Computed values

Sb2O3 [Pccn], -1.5% uniaxial strain along [001]
functional: HSE06@PBE
calculated band gap: 2.8 eV
measured: Sb2O3 (Pccn): optical gap 3.32 eV (taking the transition as direct, at an unstated temperature, by diffuse reflectance, on a powder)

intermetallic Mg5AgAu3 [No. 193]
functional: r²SCAN
calculated band gap: 0.0 eV

Zr2At3Cl3 [No. 38]
functional: r2SCAN+rVV10
calculated band gap: 0.2 eV

intermetallic Ni4ZnAl3 (110) surface [No. 123], t_film = 10.1 Å
functional: HSE
calculated band gap: 0.0 eV

MnCr2TaO8, (010) film, about 10 Å thick (on the ordered crystal's own axes), with Se for the outermost O
functional: PBEsol+DMFT
calculated band gap: 0.0 eV

magnesium cadmium sulfide Mg2Cd3S5 [No. 44]
functional: HSE
calculated band gap: 2.9 eV

2H-tungsten diselenide
functional: G0W0 with spin-orbit coupling
calculated band gap: 1.4 eV
measured: band gap 1.2 eV (n-type)

KTbP4O12 [No. 4]
functional: HSE
remark: 4f levels left out
calculated band gap: 7.4 eV

intermetallic Co5Ga4Al [No. 123], ε_[110] = -0.75%, uniaxial
functional: HSE12s+SOC
calculated band gap: 0.0 eV

(Ga0.9585Gd0.0415)2O3 [No. 12], random solid solution
functional: HSE
calculated band gap: 4.1 eV

strontium tellurite [No. 148]
functional: HSE
calculated band gap: 4.8 eV

barium yttrium oxide [No. 227]
functional: vdW-DF-cx
calculated band gap: 3.4 eV

Zn3GaAl [P63mc]
functional: HSE
calculated band gap: 0.0 eV

silver gold neptunium chloride Ag2AuNpCl8 [No. 2]
functional: r2SCAN+U
calculated band gap: 0.7 eV

europium erbium sulfide EuEr2S4 [No. 62]
functional: HSE
remark: 4f levels left out
calculated band gap: 1.6 eV

yttrium indium sulfide YIn3S6 [No. 11]
functional: DD-r2SCANH with spin-orbit coupling
calculated band gap: 2.4 eV

BiNiIn2O6 [R3]
functional: HSE
calculated band gap: 0.0 eV

sodium iron chloride Na5FeCl8 [No. 65]
functional: HSE
calculated band gap: 3.2 eV

Li2Tl(CO3)(PO4) [No. 11]
functional: HSE
calculated band gap: 3.3 eV

Mg2GeZn2O5 [No. 160], keeping the Mg2CdZn2O5 lattice
functional: HSEsol+SOC
calculated band gap: 1.3 eV

cesium strontium samarium chloride CsSrSmCl6 [No. 163]
functional: r2SCAN+rVV10
remark: 4f levels left out
calculated band gap: 5.9 eV

intermetallic Cu4CdAl [No. 12]
functional: MVS
calculated band gap: 0.0 eV

tetragonal perovskite strontium hafnate
functional: DFT-LDA
calculated band gap: 4.1 eV
measured: SrHfO3 (cubic perovskite, Pm-3m): band gap 6.1 eV

YCuPH [No. 129]
functional: HSE
calculated band gap: 0.0 eV

intermetallic Mg3Sc3Zn2Al [No. 189], keeping the Mg3Y3Zn2Al lattice
functional: AM05
remark: doubtful: it relaxed to a cell whose proportions differ from the given one's by over 8%
calculated band gap: 0.0 eV

KAl3(SO4)2(OH)6 [R-3m]
functional: r²SCAN
calculated band gap: 6.5 eV

RhNbO4 [C2/m]
functional: HSE
calculated band gap: 2.5 eV

barium aluminum selenide BaAl2Se4 [No. 40]
functional: HSE
calculated band gap: 3.5 eV

LaSF [Pnma]
functional: HSE
calculated band gap: 4.1 eV
measured: LaSF (tetragonal, PbFCl type, P4/nmm): optical gap 3.0 eV (diffuse reflectance)

Cu2ZnSiSeS3 [No. 8]
functional: HSE
calculated band gap: 2.3 eV

FeN3O3Br [No. 186], at p = 2 GPa
functional: HSE06+D3
calculated band gap: 2.4 eV

C7H2F4N2O [No. 14]
functional: r2SCAN+rVV10
calculated band gap: 3.8 eV